First-principles data

compound  space group  system  expt.  method  remark  result
tetragonal CeNF  P4/nmm  -  -  DFT-HSE06  -  calculated minimum vertical gap between the valence and conduction bands 2.58 eV
tetragonal ThPbTe  P4/nmm  -  -  DFT-r2SCAN  -  electron-phonon resistivity at 300 K 13.6 micro-ohm cm
monoclinic BiAuCa2  P21/m  -  -  DFT-PBE  -  ρ 6.95 g/cm3; energy relative to competing phases -32 meV per atom; cohesive energy per atom 3.20 eV atom⁻¹
VO2F  Cc  -  -  derived from perturbation theory for the dielectric response (r2SCAN)  -  greatest of the three principal refractive indices 2.55; largest principal Born effective charge of V 7.81 e
AlB2-type ZrB2  P6/mmm  -  volume 10.18 Å³/atom (diffraction)  BLYP  -  volume per atom 10.7 Å^3/atom
monoclinic FeCrB2O6  P21/c  -  -  r2SCAN+rVV10  -  ρ 4.30 g/cm3; energy relative to competing phases 0 meV per atom; cohesive energy per atom 6.20 eV atom⁻¹
monoclinic YSbI  C2/m  -  -  r2SCAN+rVV10  -  sliding energy barrier 1.16 meV/Å^2; sliding barrier ΔE_slide (larger value if there are two inequivalent gaps) 1.16 meV/Å^2
ilmenite LN  -  -  LiNbO3 (R3c): smallest direct gap 4.0 eV (single crystal, 298 K, direct transition)  DFT-PBE  -  calculated smallest direct gap 3.951 eV
cubic PtLi2Sb  F-43m  -  -  DFT-r2SCAN  -  enthalpy of formation -0.73 eV atom⁻¹
tetragonal AgLaSb2  P4/nmm  under 4 GPa pressure  -  PET-OMAD-S (machine-learned potential)  -  isotropic shear modulus μ (Hill approximation) 36.61 GPa; E_VRH 95.46 GPa; c11 128.0 GPa; c12 72.80 GPa; c13 57.34 GPa; c33 105.9 GPa
vacancy-ordered double perovskite potassium hexachloropalladate  Fm-3m  -  formation enthalpy -1188 kJ/mol (298 K)  r2SCAN+rVV10  -  enthalpy of formation -1.47 eV atom⁻¹
rock-salt lead(II) sulfide  -  biaxially strained by +2% in the (001) plane  unstrained PbS (Fm-3m): highest zone-centre phonon 65 cm⁻¹ (at 300 K)  DFT-PBEsol  without LO-TO splitting  maximum zone-center phonon frequency (no LO-TO splitting) 77 1/cm
wurtzite beryllium sulphide  P63mc  -  -  DFT-PBE  -  direction-averaged hole mass m_h (harmonic mean) 0.572 m_0
hexagonal BeFe3Ti2  P63/mmc  -  -  DFT-r2SCAN  -  net magnetic moment μ 0.51 μ_B/atom
monoclinic Cu2Li2TeO6  C2/m  -  -  DFT-r2SCAN  -  ρ 5.14 g/cm3; energy relative to competing phases 16 meV per atom; cohesive energy per atom 4.08 eV atom⁻¹
rock-salt SrS  Fm-3m  -  band gap 4.1 eV  HSE06+D3  -  calculated electronic band gap 3.36 eV